Computed values

Task: estimate the r2SCAN+rVV10 result for monoclinic Sb2I2F11 (space group C2).
Answer: mean atomic volume 17.2 Å³ per atom

Q: What does r2SCAN give for hexagonal Ta4GeC2P (space group P-6m2)?
A: The mean atomic volume is 13.8 Å³ per atom.

Q: What does r2SCAN give for Mg4Nb2O9 (space group P-3c1)?
A: The mean atomic volume is 10.8 Å³ per atom.
When it is measured, the volume is 10.79 Å³/atom (diffraction).

Task: estimate the r2SCAN+rVV10 result for monoclinic Rb2GeS3 (space group C2/m).
Answer: mean atomic volume 30.0 Å³ per atom
Measurements on Rb2GeS3 (C2/m) find a volume of 30.40 Å³/atom (296 K, diffraction).

Q: What does PBEsol give for monoclinic Ti5Fe intermetallic (space group C2/m)?
A: The mean atomic volume is 15.1 Å³ per atom.

Q: What does r2SCAN+rVV10 give for SrCaGe2Se4 (space group P2/m)?
A: The mean atomic volume is 25.3 Å³ per atom.

Task: estimate the GAM result for trigonal TaTiC (tantalum titanium carbide) (space group P31m).
Answer: mean atomic volume 13.2 Å³ per atom

Q: What does r2SCAN give for trigonal Ga2PSb (space group P3m1) (ε_[1-100] = +0.5%, uniaxial)?
A: The mean atomic volume is 24.5 Å³ per atom.